First-principles data

We ran r²SCAN on Cu1 F6 Mg2 in P4$_{2}$/mnm, No. 136 and found that its pressure coefficient of the band gap dE_g/dP is 3.6 meV/GPa, its theoretical band-gap deformation potential dE_g/d ln V is -0.40 eV, its theoretical dE_g^dir/d ln V is -0.40 eV, its normalized volume derivative of the magnetic moment, (V/M)(dM/dV) is 0.01 and its bulk modulus (K) is 112 GPa.

When double perovskite NaNd$_{2}$IrO$_{6}$ is calculated with r²SCAN (remark: 4f levels left out; 4f moments left out), the pressure coefficient of the band gap dE_g/dP is -4.6 meV/GPa, the theoretical band-gap deformation potential dE_g/d ln V is 0.57 eV, the theoretical dE_g^dir/d ln V is 0.57 eV, the normalized volume derivative of the magnetic moment, (V/M)(dM/dV) is 0.17 and the bulk modulus (K) is 125 GPa.

We ran r2SCAN+rVV10 on C$_{6}$H$_{4}$N$_{2}$S$_{2}$ in P2$_{1}$/c, No. 14 and found that its pressure coefficient of the band gap dE_g/dP is -55.6 meV/GPa, its theoretical band-gap deformation potential dE_g/d ln V is 0.75 eV, its theoretical dE_g^dir/d ln V is -0.08 eV and its bulk modulus (K) is 13.5 GPa.

We ran r2SCAN+rVV10 on Ge4 Se3 Te1 in Pmn2$_{1}$, No. 31 and found that its pressure coefficient of the band gap dE_g/dP is -90.5 meV/GPa, its theoretical band-gap deformation potential dE_g/d ln V is 3.14 eV, its theoretical dE_g^dir/d ln V is 5.33 eV and its bulk modulus (K) is 34.7 GPa. In experiments on Ge4 Se3 Te1 (alloy, P63mc), the bulk modulus is 20 GPa (synchrotron powder XRD in a diamond anvil cell).

When layered Li$_{2}$Ti$_{3}$O$_{7}$ is calculated with r²SCAN, the pressure coefficient of the band gap dE_g/dP is 7.2 meV/GPa, the theoretical band-gap deformation potential dE_g/d ln V is -0.65 eV, the theoretical dE_g^dir/d ln V is -1.41 eV and the bulk modulus (K) is 89.9 GPa.

When Er1 La1 S3 in P2$_{1}$/m, No. 11 is calculated with r²SCAN (remark: 4f levels left out), the pressure coefficient of the band gap dE_g/dP is -38.0 meV/GPa, the theoretical band-gap deformation potential dE_g/d ln V is 3.02 eV, the theoretical dE_g^dir/d ln V is 3.02 eV and the bulk modulus (K) is 79.5 GPa.

We ran r²SCAN on Ag1 F6 Pd2 in P4$_{2}$/mnm, No. 136 and found that its pressure coefficient of the band gap dE_g/dP is -22.4 meV/GPa, its theoretical band-gap deformation potential dE_g/d ln V is 1.96 eV, its theoretical dE_g^dir/d ln V is 0.88 eV, its normalized volume derivative of the magnetic moment, (V/M)(dM/dV) is -0.06 and its bulk modulus (K) is 87.8 GPa.

We ran r2SCAN+rVV10 on Hg1 Rb1 Sb1 Se3 in P2$_{1}$/c, No. 14 and found that its pressure coefficient of the band gap dE_g/dP is -23.2 meV/GPa, its theoretical band-gap deformation potential dE_g/d ln V is 0.44 eV, its theoretical dE_g^dir/d ln V is -0.29 eV and its bulk modulus (K) is 18.8 GPa.